Computed values

Ga2AlN2As [P3m1, #156] by PET-MAD-S 1.6 (machine-learned potential) → atomic volume 14.2 Å^3/atom
W15CrRh48 [Fmm2, #42] by r2SCAN → atomic volume 14.0 Å^3/atom
Hf2MoIn [Fm-3m, #225] by r2SCAN → atomic volume 19.7 Å^3/atom
CaCoPtO6 [P312] by PET-OMat-S (machine-learned potential) → atomic volume 12.5 Å^3/atom
AuNb2S4 [R-3m, #166] by r²SCAN+rVV10 → atomic volume 18.9 Å^3/atom
Zr3GeO8 [Pmmm, #47] by r²SCAN+SOC → atomic volume 12.1 Å^3/atom; vs measured: Zr3GeO8 (I-42m): volume 10.91 Å³/atom (diffraction)
W5TiN6 [P3m1] by HSE06 → atomic volume 11.6 Å^3/atom
Tl4HfS4 [P-1, #2] by r²SCAN+rVV10 → atomic volume 26.2 Å^3/atom; vs measured: volume 26.25 Å³/atom (296 K, diffraction)